orthorhombic AuScLi(110) surface [Cmcm, No. 63] by r2SCAN+rVV10 -> E_vac − E_F 2.7 eV
orthorhombic Sn2P [Cmcm, No. 63] by DFT (r2SCAN) (remark: metallic, and in good metals electrons carry most of the heat) -> bulk modulus divided by modulus of rigidity 1.76, longitudinal sound velocity 4.05 km s⁻¹, transverse elastic wave velocity v_t 2.30 km s⁻¹, average sound velocity 2.56 km s⁻¹, θ_D 263 K, minimum lattice thermal conductivity κ_min 0.58 W m-1 K-1
P2/c InTaO4(110) on F-43m CdS(110) by r2SCAN+rVV10 -> work of interfacial separation 0.52 J/m^2, shortest distance across the interface 2.29 Å, interfacial dipole energy -0.05 eV
monoclinic PdMgAg2F6 [C2/m, No. 12] by DFT (r2SCAN) -> silver 4d occupation number per atom 9.9, DOS-weighted average of E − E_VBM over occupied Ag 4d states -1.16 eV, palladium 4d occupation number per atom 8.4, DOS-weighted average of E − E_VBM over occupied Pd 4d states -2.10 eV, fluorine 2p occupation number per atom 5.7, DOS-weighted average of E − E_VBM over occupied F 2p states -4.35 eV
trigonal Al3InSbAs3 [P3m1, No. 156], ε_biax = +3% in the (10-10) plane, all other strains zero by hybrid DFT (HSE06) -> lowest zone-center optical phonon frequency (negative if imaginary) 44.47 cm-1
Zr2Cu2Ga3 [Cmcm] by DFT (r2SCAN) -> mean Zr Bader volume 15.4 Å^3, mean Cu Bader volume 14.3 Å^3, mean Ga Bader volume 18.2 Å^3
LuCuSe2 [R-3m] by DFT (LDA) (remark: without LO-TO splitting) -> ω_max(Γ) 341 cm-1
Mg3Zn4Te7 [Cm] by DFT (PBEsol) -> CBM effective mass 0.12 m0
trigonal VNb3P4 [P3m1, No. 156], at the lattice parameters of Hf3VP4 by DFT (r2SCAN) -> electronic density of states near the Fermi level (within about 0.2 eV) 0.887 states/eV per atom
Ge(NH2)2F2 [C2/m] by r2SCAN+rVV10 -> abs(C_Q) for N 1.23 MHz, highest pure quadrupole resonance frequency of nitrogen 1.22 MHz, principal component of the electric field gradient at the fluorine site 12.3 ×10²¹ V/m², EFG asymmetry parameter η at the F site 0.02
NaBaAgHfSe4 [I-4] by TM -> direction-averaged hole mass m_h (harmonic mean) 0.702 m0
orthorhombic Cu2Li3 [Fmmm, No. 69] by PET-MAD-S 1.6 (machine-learned potential) -> maximum phonon frequency at Γ (simulation cell) 429.3 cm-1
orthorhombic GaIr2YB [Cmcm, No. 63] by DFT (r2SCAN) -> unscreened Drude plasma frequency ħω_p 3.68 eV, minimum Drude plasma frequency over polarization directions 2.97 eV, energy of the lowest-lying plasmon 16.50 eV, solar absorptance α_s (opaque) 47 %, fraction of daylight transmitted by a 10-nm-thick film 29 %, spectral width of the hyperbolic regime 0.00 eV
orthorhombic RuCrP [Pnma, No. 62], start: r²SCAN by G0W0 from r2SCAN -> spin splitting of the conduction band edge (r2SCAN+G0W0) 0.00 eV, VBM spin splitting from G0W0 with an r2SCAN starting point 0.00 eV
trigonal ZrSc2Ag2S6 [P-31m, No. 162], electrons in the conduction band by HSE06+SOC -> thermopower at room temperature for a doping level of 1e+18 cm⁻³ -560 μV/K, thermopower at room temperature for a doping level of 1e+19 cm⁻³ -363 μV/K, thermopower at room temperature for a doping level of 1e+20 cm⁻³ -179 μV/K, thermopower at room temperature for a doping level of 1e+21 cm⁻³ -53 μV/K
rhombohedral AlMo3Nb3V [R3, No. 146] by DFT (LDA) -> electronic density of states near the Fermi level (within about 0.2 eV) 0.715 states/eV per atom
trigonal Ga6MgLa2 [P-3m1, No. 164] by DFT (r2SCAN) -> gallium 4p occupation number per atom 2.1, normalized first moment of the occupied Ga 4p projected density of states about E_F -2.91 eV
cubic In12CuLa4 [Im-3m, No. 229] by DFT (r2SCAN) -> net magnetic moment μ 0.0 μ_B/atom
tetragonal Ga11ZnTi4 [P4mm, No. 99] by DFT (r2SCAN) -> heat of formation -0.4 eV/atom
Zn2FeCr3O8 [R-3m] by r2SCAN+U -> relative change in cell parameter a (%) for a relative volume change of 1% 0.34, percent c-axis strain at 1% volumetric strain 0.32
monoclinic ZnNa2Ge2S6 [Cc, No. 9] by DFT (r2SCAN) -> Raman shift Δν̃ of the most intense peak 333 cm-1, strongest Raman peak area as % of total spectral area 27, absolute Raman scattering efficiency of the strongest line 560 ×10⁻⁹ per cm per sr, Raman efficiency summed over all modes 2100 ×10⁻⁹ per cm per sr, average electronic permittivity ε_el 4.41
cubic AuCuY2 [Fm-3m, No. 225] by DFT (r2SCAN) -> K_0 86 GPa
ottemannite ditin trisulfide by DD-RSH-CAM+SOC -> theoretical bandgap energy 1.3 eV [experiment: band gap 1.1 eV (single crystal, XPS and inverse photoemission)]
tetragonal Cu2Pd2Mn4N [I4/mmm, No. 139] by DFT (r2SCAN) -> modulus of rigidity 64 GPa, Young modulus 167 GPa